DFT results

- NpAgTlBr6 (P-31c, trigonal): r²SCAN+U heat of formation -1.23 eV/atom
- BiNa3Cl6 (C2, monoclinic): r2SCAN meta-GGA r2SCAN band gap without spin-orbit coupling 4.44 eV
- Sr2Sb2O2Se3 (C2/m, monoclinic): r2SCAN meta-GGA heat of formation -1.68 eV/atom
- Ni2AlMo3 (P3m1, trigonal): DFT (PBEsol) frequency of the lowest Γ-point optical mode (negative values denote imaginary frequencies) -42.06 cm⁻¹
- WTe2 (Pmn21, orthorhombic): LAK magnetic moment per atom 0.00 μB/atom
- Bi2Th3N2 (C2/m, monoclinic): r²SCAN+rVV10 density of electronic states at ε_F 0.026 per eV per atom
- Y3TeO7 (Cmcm, orthorhombic): r2SCAN meta-GGA per-atom electron population of the occupied Y(4d) states 1.1, centroid of the occupied Y 4d PDOS (E_F = 0) -4.90 eV, per-atom electron population of the occupied Te(5s) states 1.2, centroid of the occupied Te 5s PDOS (E_F = 0) -9.70 eV, per-atom electron population of the occupied Te(5p) states 1.4, centroid of the occupied Te 5p PDOS (E_F = 0) -7.70 eV
- B1 PbSe, under uniaxial strain of -3.6% in the [111] direction, other dimensions fixed: HSE06 hybrid DFT frequency of the lowest Γ-point optical mode (negative values denote imaginary frequencies) 44.55 cm⁻¹
- Sn4ZnSeTe4 (I4mm, tetragonal): r2SCAN meta-GGA (remark: without LO-TO splitting) highest Γ-point phonon frequency 151 cm⁻¹
- Mg3BN3 (P4/mmm, tetragonal), under biaxial strain of +1.5% in the (100) plane, other dimensions fixed: DFT (PBEsol) strain energy 4.574 meV per atom, mean in-plane stress σ_∥ (positive = tensile) 4.641 GPa
- bcc W, temperature: 600 K: r2SCAN meta-GGA heat-carrier mean free path (median) 87 nm, median speed of heat-carrying phonons 2.3 km/s, τ_median of heat-conducting phonons 27 ps
- cubic InN: r2SCAN meta-GGA mean κ_lat (T = 300 K) 117.6 W/(m·K), isotropic average of the lattice thermal conductivity tensor at room temperature in the absence of isotopic disorder 119.1 W/(m·K) [experiment: InN (P63mc): thermal conductivity 120 W/(m K) (295 K)]